Calculated properties

| Compound | Space group | System | Method | Remark | Result | expt. |
|---|---|---|---|---|---|---|
| NbMo4Si | Amm2 | uniaxially strained by +2% along [001], zero transverse strain | r2SCAN | - | N(E) within ~0.2 eV of EF 0.801 states/eV per atom; strain energy per atom 6.619 meV per atom; uniaxial stress σ (positive in tension) 6.770 GPa | - |
| Sc5GeS4 | I4/m | - | r2SCAN | - | a-axis resistivity at 300 K 25 μΩ·cm; ρc(300 K) 24 μΩ·cm | - |
| CrSnAsO6 | P42nm | - | r2SCAN+U | - | volumetric mass density 6.10 g/cm^3; energy relative to competing phases 28 meV per atom | - |
| Zr4Fe2Pt2Bi3Sb | C2 | - | r2SCAN | - | calculated smallest direct gap 1.243 eV | - |
| Er2O2Se | P-3m1 | free carriers (electrons) | HSE06 | - | Seebeck coefficient S at T = 300 K and doping concentration 1e+18 cm⁻³ -500 μV/K; Seebeck coefficient S at T = 300 K and doping concentration 1e+19 cm⁻³ -306 μV/K; Seebeck coefficient S at T = 300 K and doping concentration 1e+20 cm⁻³ -134 μV/K; Seebeck coefficient S at T = 300 K and doping concentration 1e+21 cm⁻³ -36 μV/K | - |
| CaMg6NiO8 | P4/mmm | - | HSE06 | - | calculated electronic band gap 4.91 eV | - |
| BaAl(BO3)F2 | P-62c | V on Al's site | DD-RSH-CAM | - | double acceptor level (-/2-) above Ev 10.58 eV | - |
| Cu4SiP10 | R3m | - | r2SCAN | - | worst-axis ρ0λ 177 ×10⁻¹⁶ Ω m² | - |
| NaZnGe | Imm2 | - | r2SCAN with the coupling to phonons | - | Sommerfeld coefficient γ (r2SCAN, SOC-corrected where applicable) 4.04 mJ/(mol K²) | - |
| Cd2OSe(101) | I-42d | outermost layer half a layer of Cd, subsurface Se | r2SCAN | - | perpendicular relaxation of the outermost cadmium atoms away from the slab's central plane -0.66 Å | - |
| Ti3GeN2 | P63/mmc | - | r2SCAN | - | Drude plasma frequency in the a direction 3.7 eV; plasma energy along the c axis 3.5 eV | - |
| trirutile MgSb2O6 | - | - | HSE06 | - | calculated minimum direct band gap 3.20 eV; calculated electronic band gap Eg with SOC included 3.21 eV | optical gap = 4.05 eV (the middle of three measurements from 3.86 to 4.3 eV, at an unstated temperature), optical gap = 4.3 eV (powder, optical) |
| chalcopyrite AgGaTe2 | - | - | rVV10 | - | calculated electronic band gap 0.00 eV | band gap = 1.32 eV (chalcopyrite, 300 K) |
| ZnIn2SnAs4 | I-42m | neutral vacancy on the Sn sublattice, Sn-rich | r2SCAN+rVV10 | ends as As on Sn's site beside a vacancy of As | defect formation energy 2.44 eV | - |
| Ca3Ir2Ge4 | C2/m | - | r2SCAN | - | C46 -1.1 GPa | - |
| Ba2Ga2O5 | Imma | - | LDA | - | conduction-band effective mass 0.19 m0 | - |
| BaSiF6 | R-3m | - | HSE06 | - | average volume per atom 13.3 Å3/atom | volume = 13.08 Å³/atom (diffraction) |
| RbK2Bi | P-6m2 | - | r2SCAN+rVV10 | - | mean atoms-in-molecules (AIM) charge on Rb 0.66 e; mean atoms-in-molecules (AIM) charge on K 0.70 e; mean atoms-in-molecules (AIM) charge on Bi -2.05 e | - |
| LiTmSn | P63mc | - | r2SCAN | - | bare intraband plasma frequency ħω_p 1.99 eV; minimum principal-axis bare plasma energy ħω_p,min 1.79 eV; lowest plasmon excitation energy 13.58 eV; opaque-surface solar absorptance α_sol 52 %; T_vis of a 10 nm film 26 %; width of the hyperbolic frequency range 0.00 eV | - |
| TiPo3O8 | Ia-3 | - | HSE06, of the electrons alone, at long wavelengths | - | index of refraction 2.369; linear birefringence 0.000 | - |
| NaS | Immm | - | PBEsol+D3 | - | average volume per atom 22.2 Å3/atom | NaS (R-3m): volume = 26.23 Å³/atom (diffraction) |
| DyCo3Ga2 | P6/mmm | - | r2SCAN | - | occupation n_5d per Dy atom 2.2; occupied Dy 5d band center relative to the Fermi level -2.80 eV; occupation n_3d per Co atom 7.8; occupied Co 3d band center relative to the Fermi level -2.36 eV; occupation n_4s per Ga atom 1.1; occupied Ga 4s band center relative to the Fermi level -7.35 eV | - |
| Ho5NiPb3 | P63/mcm | - | r2SCAN | - | EFG Vzz (Ni) -2.25 ×10²¹ V/m²; quadrupole asymmetry parameter for nickel 0.00; unsigned quadrupole coupling constant (QCC) of Ni 8.80 MHz; highest pure quadrupole resonance frequency of nickel 4.40 MHz; EFG Vzz (Pb) 29.6 ×10²¹ V/m²; quadrupole asymmetry parameter for lead 0.30 | - |
| MnFeIn2O6 | P31m | - | r2SCAN+U | - | stabilization energy of the most stable spin configuration found, collinear or not, relative to the trial's own configuration 10.7 meV per magnetic atom; stabilisation energy of non-collinear magnetic order at fixed crystal structure 11.8 meV per magnetic atom; angle between the nearest non-collinear spins 120 degrees; noncollinear (NCL) energy gain ΔE vs. the lowest collinear (CL) state 10.7 meV per magnetic atom; energy gain of noncoplanar order over the lowest coplanar or collinear state 0.0 meV per magnetic atom; stabilisation of the most favourable collinear or non-collinear magnetic structure with respect to FM 103 meV per magnetic atom | - |